Simulation summary

Within r²SCAN, C-type Lu2O3 is found to have a strongest IR peak position of 286 cm-1, a band strength A of the most intense IR absorption of 1664 km/mol, a sum of IR intensities of 3669 km/mol and a frequency of the highest polar LO mode of 617 cm-1.
TiP2Se6 (space group R3) (at 600 K) was studied in r²SCAN+rVV10, where its frequency below which phonons contribute 50% of κL equals 36 cm-1 and its frequency below which phonons contribute 90% of κL equals 88 cm-1.
Within PBE+D3, hexagonal La2O2S (space group P-3m1) is found to have an E_form of -3.24 eV per atom. In experiments on it, the formation enthalpy is -1724 kJ/mol (powder, average of compiled experimental values).
Within r²SCAN with the coupling to phonons, ZrCu2Zn (space group Fm-3m) is found to have a Sommerfeld coefficient γ (r2SCAN, SOC-corrected where applicable) of 3.94 mJ/(mol K²).
La3Ni2As2N3 (space group I4/mmm) was studied in r²SCAN, where its real dielectric function ε1(633 nm) equals 8.1 and its imaginary permittivity ε″ at 633 nm equals 9.0.
Ba2Au4Zn3Ge (space group P-4m2) was studied in r²SCAN, where its interband part of Im ε(ω) at a photon energy of 3 eV equals 5.6 and its interband part of Im ε(ω) at a photon energy of 5 eV equals 5.5.
Within r²SCAN, YRhInAl4 (space group P4/mmm) is found to have an yttrium electric field gradient (Vzz) of -1.17 ×10²¹ V/m², a quadrupole asymmetry parameter for yttrium of 0.00, an indium electric field gradient (Vzz) of 7.26 ×10²¹ V/m², a quadrupole asymmetry parameter for indium of 0.00, a magnitude of the In quadrupole coupling constant of 136 MHz and a highest zero-field quadrupole resonance frequency of the In nuclei of 22.6 MHz.
Within MS2, hexagonal CuSe is found to have an E_form of -0.04 eV per atom. As measured, CuSe (P63/mmc) has a formation enthalpy of -40 kJ/mol, or -0.207 eV/atom (hexagonal).
C12H4F4Cl2O2 (space group P-1) was studied in PET-MAD-S 1.6+D3(BJ) (machine-learned potential), where its atomic volume equals 12.5 Å^3/atom.
Within GLLB-SC, 2H delafossite AgAlO2 (+3% strain along [0001], no Poisson relaxation) is found to have a computed VBM–CBM gap of 2.25 eV. As measured, unstrained AgAlO2 (Pna21) has a band gap of 2.95 eV (powder).
Within r²SCAN+rVV10, Ag2IrF8 (space group C2/m) is found to have a μ_0M_s of 0.23 T and a degree of spin polarisation at the Fermi energy of -100 %.
Within r²SCAN+rVV10, AgSb2TeS3 (space group R-3m) is found to have a silver 4d density of states at the Fermi energy per eV per silver atom of 0.11, an antimony 5s density of states at the Fermi energy per eV per antimony atom of 0.22, an antimony 5p density of states at the Fermi energy per eV per antimony atom of 0.030, a tellurium 5s density of states at the Fermi energy per eV per tellurium atom of 0.005, a tellurium 5p density of states at the Fermi energy per eV per tellurium atom of 0.80 and a sulfur 3p density of states at the Fermi energy per eV per sulfur atom of 0.30.
Sc3Pt4Zn (space group P4/mmm) was studied in r²SCAN, where its total magnetic moment per atom equals 0.00 μB per atom.
Within HSE, the (010) surface of Ag2TlAsS4 (space group I222) (6.8 Å thick layer) (remark: doubtful) is found to have an E_surf of 0.13 J m⁻².
Within GGA-PBEsol, Ca2YS3 (space group P-3m1) is found to have a lattice parameter along the a axis of 3.914 Å, a unit-cell parameter c of 9.701 Å, a density of 3.422 g cm⁻³ and a nearest-neighbor distance averaged over all atoms of 2.768 Å.
Within the study of doping limits (r²SCAN+rVV10, against HSE06's band edges), LiHgI3 (space group Cmc21) is found to have a CBM energy minus n-type Fermi-level pinning energy of 0.99 eV and a lowest Fermi level attainable by p-type doping, referenced to the VBM of 0.58 eV.
A Hf dopant on a La site (site 2 of 2) in CaLa2ZrO6 (space group R3) (1/6 substitution) was studied in SevenNet-l3i5 (machine-learned potential), where its substitution energy E_sub equals 1.38 eV.
Tm5Ir3 (space group P4/ncc) was studied in r²SCAN (remark: 4f levels left out), where its computed VBM–CBM gap equals 0.00 eV.
P2Se2O9 (space group Cc) was studied in r²SCAN (remark: signs depend on the cell's orientation), where its NLO coefficient d33 equals -4.70 pm/V, its NLO coefficient d11 equals 2.76 pm/V, its NLO coefficient d12 equals 2.75 pm/V, its NLO coefficient d13 equals 1.47 pm/V, its NLO coefficient d31 equals -0.92 pm/V and its NLO coefficient d32 equals -0.80 pm/V.
Within TPSS, Rb2CdZn2O4 (space group C2/m) (remark: doubtful: it includes the strain energy of another functional's geometry) is found to have an E_form of -1.27 eV per atom.
Within r²SCAN, the (100) surface of MoNiSi (space group Pnma) (6.0 Å thick layer) is found to have a DOS within ~0.2 eV of EF of 0.530 states/eV per atom.
Within r²SCAN, ZrFePd6 (space group P4/mmm) is found to have an atomic volume of 15.2 Å^3/atom.
epsilon-Mg2(PO4)(OH) was studied in r²SCAN (remark: without LO-TO splitting), where its ω_max(Γ) equals 3727 cm-1.
Within r²SCAN, ThV2O6(SeO3) (space group Pbcm) is found to have an elastic constant C11 of 185 GPa, an elastic constant C12 of 76.3 GPa, an elastic constant C13 of 79.4 GPa, an elastic constant C22 of 158 GPa, an elastic constant C23 of 55.3 GPa and an elastic constant C33 of 217 GPa.